First-principles data

Within DD-RSH-CAM, a native zirconium interstitial in BaZrN₂ in P4/nmm (remark: further charges may be stable) is found to have a transition level above valence band (+4/+3) of 2.29 eV, a transition level below conduction band (+4/+3) of 0.08 eV, a transition level above valence band (+3/+2) of 2.32 eV, a transition level below conduction band (+3/+2) of 0.05 eV, a transition level above valence band (+2/+1) of 2.35 eV and a transition level below conduction band (+2/+1) of 0.02 eV.
Within r²SCAN, Ga₃Al₂N₂As₃ in I-4m2 is found to have an energy of formation of -0.4 eV/atom.
Within r²SCAN, CaCd2F6 in P42/mnm is found to have a mean Bader basin volume (Ca) of 11.9 Å³, a mean Bader basin volume (Cd) of 14.7 Å³ and a mean Bader basin volume (F) of 16.3 Å³.
wolframite-type ScTaO4 in P2/c was studied in r2SCAN's bands fitted to HSE06's (with spin-orbit coupling), where its band gap of the bands used, in HSE06 with spin-orbit coupling equals 5.80 eV.
Within r2SCAN + spin-orbit coupling, InGa₂As₃ in Cc (remark: The undoped crystal's own electrons and holes change the coefficient by 10 μV/K or more up to 10¹⁸ per cm³ at 900 K, and the second set's often at heavier doping and lower temperature too. Those values hang on the gap, and on giving electrons and holes the same relaxation time. r2SCAN usually makes a gap too narrow. HSE06 gives these bands a gap of 0.91 eV) is found to have a undoped Seebeck coefficient (300 K) of -766 μV/K, a undoped Seebeck coefficient (600 K) of -364 μV/K and a undoped Seebeck coefficient (900 K) of -234 μV/K.
Ta₂Cr₃B₄ in P2₁/c was studied in r²SCAN, where its energy of formation equals -0.6 eV/atom.
Ge₇Sb₁₂Se₈₁ glass was studied in r2SCAN+rVV10 (remark: a learned potential made the glass; this method failed its lab check; its conductivities tend to be low), where its Allen-Feldman thermal conductivity (100 K) equals 0.123 W/(m K), its Allen-Feldman thermal conductivity (150 K) equals 0.129 W/(m K), its Allen-Feldman thermal conductivity (200 K) equals 0.131 W/(m K), its Allen-Feldman thermal conductivity (250 K) equals 0.132 W/(m K), its Allen-Feldman thermal conductivity (400 K) equals 0.133 W/(m K) and its Allen-Feldman thermal conductivity (500 K) equals 0.134 W/(m K).
Within r2SCAN+rVV10, I-42d AgInTe2(110) on P-4m2 CdZnTe2(100) [zincblende (110)] (remark: not checked against measurements) is found to have a valence offset (film less substrate) of 0.22 eV and a conduction offset (film less substrate) of -0.51 eV.
Within HSE06, tetragonal calcium titanate in I4/mcm is found to have an electronic permittivity of 5.05, a refractive index of 2.25, a birefringence of 0.012, a reflectance below the gap of 0.148 and an electronic polarisability of 7.67 Å³ per formula unit. In experiments on CaTiO3 (perovskite, Pnma), the electronic permittivity is 6.3, the refractive index is 2.34 (mean index) and the size of the birefringence is 0.017 (at 589 nm).
Within r²SCAN, Sr₂GeS₈O₂₈ in P2₁/c is found to have a bulk over shear modulus of 1.55, a longitudinal sound speed of 3.98 km/s, a transverse sound speed of 2.34 km/s, a mean sound speed of 2.59 km/s, a Debye temperature of 318 K and a minimum lattice thermal conductivity of 0.81 W/(m K).
the As₂Te₂S (10-14) surface in R-3m (outermost layer As, subsurface Te) was studied in r2SCAN+rVV10, where its surface energy equals 0.3 J/m2.
Within HSE06, Fe₃Au₈ in C2/m (non-spin-polarized) (remark: doubtful: it includes the strain energy of another functional's geometry) is found to have an energy relative to the ferromagnetic start of 3184 meV per Fe atom.
Within r²SCAN, Cu4AgSb in F-43m is found to have a computed band gap of 0.0 eV.
Within r²SCAN, Pd2Al in Pnma is found to have a width of hyperbolic range of 0.00 eV and a mean interband ε2 from 800 to 2500 nm of 39.
Interstitial F in KF·2H2O in Pmc21 was studied in r2SCAN+rVV10 with HSE06 band edges, where its transition level above valence band (+1/0) equals 1.18 eV, its transition level below conduction band (+1/0) equals 6.09 eV, its transition level above valence band (0/-1) equals 2.19 eV and its transition level below conduction band (0/-1) equals 5.08 eV.
Within HSE06, Cu₂CdSiSe₂S₂ in C2 is found to have a computed least direct gap of 1.87 eV and a computed band gap with spin-orbit coupling of 1.86 eV.
Tantalum substituting for zirconium (site 2 of 2) in Y₄Zr₃O₁₂ in P-1 (sublattice concentration 1/6) was studied in PBEsol, where its computed widest gap near the Fermi level equals 3.867 eV and its computed gap between filled and empty levels equals 0.000 eV.
Ag2MgSiTeSe3 in Cm was studied in HSE06, where its computed band gap equals 1.6 eV.
Conduction electrons in ZnMo₂O₇ in P2₁ was studied in r2SCAN + spin-orbit coupling (remark: The electrons are so heavy that they may hop rather than move in bands, which the calculation assumes), where its highest power factor over relaxation time (300 K) equals 5.6 ×10¹⁰ W/(m K² s), its highest power factor over relaxation time (600 K) equals 9.3 ×10¹⁰ W/(m K² s) and its highest power factor over relaxation time (900 K) equals 10 ×10¹⁰ W/(m K² s).
A native oxygen interstitial in ilmenite-type lithium niobate was studied in r2SCAN with HSE06 band edges, where its zero phonon line (hole capture at charge -2) equals 3.34 eV, its relaxation energy (hole capture at charge -2) equals 1.41 eV, its mean phonon energy (hole capture at charge -2) equals 54 meV, its lower bound on the Huang Rhys factor (hole capture at charge -2) equals 26.3, its classical barrier to nonradiative capture (hole capture at charge -2) equals 0.66 eV and its emission peak if radiative (hole capture at charge -2) equals 1.93 eV.
Cs₂Pd₃ScF₁₂ in R-3m was studied in r²SCAN, where its states at the Fermi level per eV per atom of its element (Pd 4d) equals 0.048, its states at the Fermi level per eV per atom of its element (Sc 3d) equals 0.00 and its states at the Fermi level per eV per atom of its element (F 2p) equals 0.009.
Fluorine substituting for oxygen in MgAl₂TiO₆ in R3 (9b site (0.06, 0.7, 0.28), under growth conditions most favorable to the defect) was studied in r2SCAN with HSE06 band edges (remark: further charges may be stable), where its formation energy with Fermi level at valence band top (charge +1) equals -3.17 eV.
LaRhPtGa₂ in P4/nmm was studied in r²SCAN, where its absorption of a small sphere in water (400 to 700 nm) equals 19 μm²/μm³ and its absorption of a small sphere in water (700 to 1350 nm) equals 5.1 μm²/μm³.
Within WC, CaMgAl₄ in F-43m is found to have a computed band gap of 0.0 eV.
Pd14AgGe in Amm2 was studied in r²SCAN, where its states at the Fermi level per eV per atom of its element (Pd 4d) equals 1.22, its states at the Fermi level per eV per atom of its element (Ag 4d) equals 0.083, its states at the Fermi level per eV per atom of its element (Ge 4s) equals 0.11 and its states at the Fermi level per eV per atom of its element (Ge 4p) equals 0.26.
Mg₂In₂S₅ in P-3m1 was studied in r2SCAN+rVV10, where its bulk modulus equals 43 GPa.
Within r²SCAN, TaRuRhPd in Pmmm is found to have an interband ε2 (0.5 eV) of 36, an interband ε2 (0.75 eV) of 37, an interband ε2 (1 eV) of 37, an interband ε2 (1.25 eV) of 32, an interband ε2 (1.5 eV) of 29 and an interband ε2 (2 eV) of 45.
Within r²SCAN, Sr₂MgWN₄ in Pmmn is found to have an energy above hull of 40 meV/atom, a cohesive energy of 5.16 eV/atom, a density of 5.61 g/cm³ and a formation energy with spin-orbit coupling of -1.102 eV/atom.
Within r²SCAN, Ti₃O₂N₂ in Cmmm is found to have a net moment of 0.0 μB/atom.
Within r2SCAN + spin-orbit coupling, Cu₂InGaTe₄ in I-4 (remark: The undoped crystal's own electrons and holes change the coefficient by 10 μV/K or more up to 10¹⁸ per cm³ at 600 K and up to 10¹⁹ at 900 K, and the second set's often at heavier doping and lower temperature too. Those values, of which some even have their sign reversed, hang on the gap, and on giving electrons and holes the same relaxation time. r2SCAN usually makes a gap too narrow. HSE06 gives these bands a gap of 1.00 eV) is found to have a undoped carriers of each sign (300 K) of 2.4e+14 per cm³, a undoped carriers of each sign (600 K) of 9.4e+16 per cm³ and a undoped carriers of each sign (900 K) of 1.3e+18 per cm³.
Within r²SCAN, KTe3O6F in R-3 is found to have a lattice constant a of 9.462 Å and a lattice constant c of 14.11 Å. When it is measured, a = 9.486, c = 13.774 Å (diffraction).
Within rev-vdW-DF2, Sr₂ZnPbS₄ in P2/m (remark: doubtful: it includes the strain energy of another functional's geometry) is found to have an energy of formation of -1.4 eV/atom.